Task: estimate the r²SCAN+rVV10 result for SO3 [P21/c].
Answer: hole effective mass at 4° from the normal to the ab plane 3.1 m_e, hole mass along the b-axis 5.3 m_e and hole mass 4° off the a-axis 9.6 m_e

Q: What does r2SCAN give for Mn in dilute solid solution in ZrBe2 [No. 191] (remark: it replaces Be; Another defect let the crystal relax to a form that is 5 meV per atom lower, so the crystal may be unstable, though in a metal so small a gain may come from the sampling of k-points)?
A: The solution energy at the solubility limit is 0.78 eV, the solute relaxation volume is 5.5 Å³ per solute atom and the impurity moment μ_imp is 2.9 μ_B.

Task: estimate the r2SCAN result for CaRu2O6 [No. 62] (at 600 kelvin).
Answer: intragrain lattice thermal conductivity along a for a grain size of 100 nm 2.7 W/(m·K), κ_L ∥ b (within one 100 nm grain) 4.3 W/(m·K) and κ_L along c in a single 100 nm grain 2.6 W/(m·K)

Task: estimate the HSE06 result for Ag2BiO3 [No. 34] (remark: doubtful).
Answer: calculated largest energy gap near the Fermi level 1.823 eV
In experiments on it, the optical gap is 1.25 eV (roughly, at an unstated temperature, by spectroscopic ellipsometry, on a polycrystal).